ScHfSn in P6_3/mmc, #194
functional: r2SCAN
bulk modulus: 95 GPa

Zr3C in R-3c, #167
functional: r2SCAN
theoretical density: 6.22 g/cm3
energy relative to the most stable decomposition products: 105 meV atom⁻¹
cohesive energy per atom: 6.62 eV/atom
N(E_F): 0.79 per eV per atom

C24H28Nd2O26 (001) in P-1, #2, O termination above H and HO, from the bulk band edges
functional: r2SCAN+rVV10
remark: 4f levels left out
CBM depth below vacuum: 3.38 eV

Ag2SnCdCl6 in R3, #146
functional: G0W0+BSE
ground-state direct-exciton binding energy: 0.656 eV
E_X (lowest bright state): 3.840 eV
n(589 nm) with excitonic effects: 2.097

La2TiPt3Si4 in P-4m2, #115
functional: HSE06
calculated E_g: 0.00 eV

Pb6Se5 in C2/m, #12, electron transport
functional: r2SCAN with spin–orbit coupling
remark: The undoped crystal's own electrons and holes change the coefficient by 10 μV/K or more up to 10²¹ per cm³ at 300 K, up to 10²¹ at 600 K and up to 10²¹ at 900 K, and the second set's often at heavier doping and lower temperature too. Those values hang on the overlap, and on giving electrons and holes the same relaxation time. r2SCAN can close a real gap. HSE06 gives these bands no gap
peak τ-scaled power factor σS²/τ at 300 K: 8.2 ×10¹⁰ W/(m K² s)
peak τ-scaled power factor σS²/τ at 600 K: 15 ×10¹⁰ W/(m K² s)
peak τ-scaled power factor σS²/τ at 900 K: 12 ×10¹⁰ W/(m K² s)

NbSi2 in Cmcm
functional: r2SCAN
frequency of the lowest Γ-point optical mode (negative values denote imaginary frequencies): 113.7 1/cm

Li2(OH)At in Pnma
functional: r2SCAN
O–H nearest-neighbor distance: 0.97 Å
Li–O nearest-neighbor distance: 1.93 Å
H–At nearest-neighbor distance: 2.84 Å

CaZn2N2 in P-3m1, #164
functional: r2SCAN
formation energy per atom: -0.55 eV/atom

LaAl3(BO3)4 in R32, #155
functional: r2SCAN shifted to the HSE06 gap
zero-frequency electronic refractive index: 1.72
optical permittivity ε_opt: 2.94
refractive index at a wavelength of 589 nm: 1.73
birefringence in the long-wavelength limit: 0.057
Δn at 589 nm: 0.059
Abbe number V_d: 82

chalcopyrite MgSiAs2, arsenic antisite on the silicon site, in the growth that favours it most
functional: r2SCAN with HSE06 band edges
defect formation energy of the +1 charge state for E_F at the valence band edge: 0.10 eV
defect formation energy of the 0 charge state for E_F at the valence band edge: 1.29 eV
defect formation energy of the -1 charge state for E_F at the valence band edge: 2.91 eV
defect formation energy of the -2 charge state for E_F at the valence band edge: 5.14 eV

ScNi4Bi in F-43m, #216
functional: r2SCAN
reflectance at 450 nm: 62 %
reflectance at 550 nm: 63 %
reflectance at 633 nm: 65 %
reflectance at 650 nm: 64 %

GdNi in Cmcm, #63
functional: r2SCAN
(ρλ)_max (worst transport axis): 20.2 ×10⁻¹⁶ Ω m²
charge-current spin polarization P_j: -11 %

NbO2 in P2_1/c, #14
functional: r2SCAN with spin–orbit coupling
remark: The undoped crystal's own electrons and holes change the coefficient by 10 μV/K or more up to 10¹⁸ per cm³ at 300 K, up to 10²⁰ at 600 K and up to 10²¹ at 900 K, and the second set's often at heavier doping and lower temperature too. Those values, of which some even have their sign reversed, hang on the gap, and on giving electrons and holes the same relaxation time. r2SCAN usually makes a gap too narrow. HSE06 gives these bands a gap of 0.99 eV
undoped thermopower S at 300 K with relaxation time inversely proportional to the DOS: -366 uV/K
undoped thermopower S at 600 K with relaxation time inversely proportional to the DOS: -272 uV/K
undoped thermopower S at 900 K with relaxation time inversely proportional to the DOS: -174 uV/K

SrTa2O6 in P-31m
functional: r2SCAN
atomic volume: 14.4 Å³ per atom
measured: SrTa2O6 (Pnma): volume = 13.12 Å³/atom (diffraction)

CsKNaF3 in P21/m
functional: r2SCAN
formation energy per atom: -2.88 eV/atom